First-principles data

BeSiN2 (beryllium silicon nitride) (space group P-42c), (102) slab; r2SCAN+rVV10 (remark: may be polar); surface energy: 3.4 J/m^2
rock salt lead telluride (space group Fm-3m), (210) slab, terminated by half a plane of PbTe over PbTe, from the bulk band edges; r2SCAN+rVV10; surface EA: 3.8 eV; vs experimental value: PbTe (Fm-3m): surface electron affinity 4.6 eV (photoemission)